Calculated properties

CsLiMnCl6 (P312)
functional: DFT-HSE06
sizes of the largest moments within atomic spheres (Mn): 3.18 μB

BiMn2PaO8 (I-4m2)
functional: DFT-HSE06
sizes of the largest moments within atomic spheres (Mn): 2.46 μB

Tl2PbVCl6 (P-1)
functional: DFT-HSE06
sizes of the largest moments within atomic spheres (V): 2.49 μB

Co2O11Se2V2 (P2_1/m)
functional: DFT-HSE06
sizes of the largest moments within atomic spheres (Co): 2.63 μB

Ba5LiNb4O15 (R-3m)
functional: DFT-HSE06
sizes of the largest moments within atomic spheres (Nb): 0.21 μB

F6NiSnZn (P312)
functional: DFT-HSE06
sizes of the largest moments within atomic spheres (Ni): 1.76 μB

Cd2F9K3Li (P-3m1)
functional: DFT-HSE06
sizes of the largest moments within atomic spheres (Cd): 0.12 μB
sizes of the largest moments within atomic spheres (F): 0.11 μB

C14H24Cu2O22 (P-1)
functional: DFT-HSE06
sizes of the largest moments within atomic spheres (Cu): 0.78 μB

BiFeTaO6 (P42nm)
functional: DFT-HSE06
sizes of the largest moments within atomic spheres (Fe): 4.06 μB
sizes of the largest moments within atomic spheres (O): 0.18 μB
sizes of the largest moments within atomic spheres (Bi): 0.10 μB

double perovskite strontium nickel molybdate (I4/m)
functional: DFT-HSE06
sizes of the largest moments within atomic spheres (Ni): 1.72 μB
observed: ordered moment 1.88 μB (for Ni, 20 K, neutron powder diffraction)

O11PbV6 (C2/m)
functional: DFT-HSE06
sizes of the largest moments within atomic spheres (V): 1.50 μB

CrO6Sc3 (R-3)
functional: DFT-HSE06
sizes of the largest moments within atomic spheres (Cr): 2.48 μB

NiO2Rb3 (P4_2/mnm)
functional: DFT-HSE06
sizes of the largest moments within atomic spheres (Ni): 0.90 μB

Pr7BBr12 (R-3)
functional: DFT-HSE06
remark: 4f moments left out
sizes of the largest moments within atomic spheres (B): 0.12 μB
sizes of the largest moments within atomic spheres (Pr): 0.10 μB

CuNa2O8Se2 (P-1)
functional: DFT-HSE06
sizes of the largest moments within atomic spheres (Cu): 0.76 μB

AlNa2O6Rh2 (C2/m)
functional: DFT-HSE06
sizes of the largest moments within atomic spheres (Rh): 0.32 μB
sizes of the largest moments within atomic spheres (O): 0.10 μB